When Y₂PtAl₃ [P6₃/mmc, No. 194] is calculated with r2SCAN, the calculated band gap including spin-orbit coupling is 0.00 eV. We ran r2SCAN on Pd₁₃Tl₉ [P3̄m1, No. 164] and found that its calculated band gap including spin-orbit coupling is 0.00 eV. When TaCoZn₂ [P4mm, No. 99] is calculated with r2SCAN, the calculated band gap including spin-orbit coupling is 0.00 eV. We ran r2SCAN on LaAu₂In₃ [C2/m, No. 12] and found that its calculated band gap including spin-orbit coupling is 0.00 eV. When a random substitutional alloy of MgMo₀.₇₅Cr₀.₂₅O₄ [C2/m, No. 12] is calculated with HSE06, the calculated band gap including spin-orbit coupling is 4.06 eV. We ran r2SCAN+rVV10 on Ba₂CaPt₄Bi₃ [P4̄m2, No. 115] and found that its calculated band gap including spin-orbit coupling is 0.00 eV. We ran r2SCAN on Ta₂NiRu₅B₂ [P4/mbm, No. 127] and found that its calculated band gap including spin-orbit coupling is 0.00 eV. We ran HSE06 on a random substitutional alloy of CdGe₀.₅Si₀.₅P₂ [I4̄2d, No. 122] and found that its calculated band gap including spin-orbit coupling is 2.01 eV. When Nb₄AuSnB₂ [P6̄m2, No. 187] is calculated with r2SCAN, the calculated band gap including spin-orbit coupling is 0.00 eV. When CaAu₁₀In [Pmmm, No. 47] is calculated with r2SCAN, the calculated band gap including spin-orbit coupling is 0.00 eV. When a random substitutional alloy of Ba₁.₂₈₆Sr₀.₇₁₄In₂O₅ [Ima2, No. 46] is calculated with HSE06, the calculated band gap including spin-orbit coupling is 2.26 eV, the calculated minimum direct energy gap is 2.26 eV and the calculated band gap bowing parameter is -0.12 eV. We ran r2SCAN on Zr₂NbPt [P4/mmm, No. 123] and found that its calculated band gap including spin-orbit coupling is 0.00 eV. We ran r2SCAN on La₃Co₄Sn₄ [C2/m, No. 12] and found that its calculated band gap including spin-orbit coupling is 0.00 eV. We ran r2SCAN on La₃Co₃Sn [P6₃/m, No. 176] and found that its calculated band gap including spin-orbit coupling is 0.00 eV. When Co₂GeTa₄Se₁₂ [C2/m, No. 12] is calculated with HSE06, the calculated band gap including spin-orbit coupling is 0.00 eV. When K₂CuTe₂ [C2/m, No. 12] is calculated with HSE06, the calculated band gap including spin-orbit coupling is 0.00 eV. When MnP-type RhSb is calculated with HSE06, the calculated band gap including spin-orbit coupling is 0.00 eV. When La₂NiIr₃Al₄ [P4̄m2, No. 115] is calculated with r2SCAN, the calculated band gap including spin-orbit coupling is 0.00 eV. When NiRh4Pt7 [P-3m1] is calculated with r2SCAN, the calculated band gap including spin-orbit coupling is 0.00 eV. We ran r2SCAN on Cu8Au2Ga [P-1] and found that its calculated band gap including spin-orbit coupling is 0.00 eV. When a random alloy of GaAlO3 [C2/m] is calculated with HSE06, the calculated band gap including spin-orbit coupling is 5.16 eV, the calculated minimum direct energy gap is 5.36 eV and the calculated band gap bowing parameter is 0.91 eV. As measured, GaAlO3 (alloy, R-3c) has a band gap of 6.45 eV (film, XPS energy-loss onset). We ran HSE06 on double perovskite Sr₂LuRuO₆ and found that its calculated band gap including spin-orbit coupling is 2.32 eV. When CeMgSn₂ [I4̄2m, No. 121] is calculated with r2SCAN, the calculated band gap including spin-orbit coupling is 0.00 eV. When TaNb₂Fe₈Al [P3m1, No. 156] is calculated with r2SCAN, the calculated band gap including spin-orbit coupling is 0.00 eV.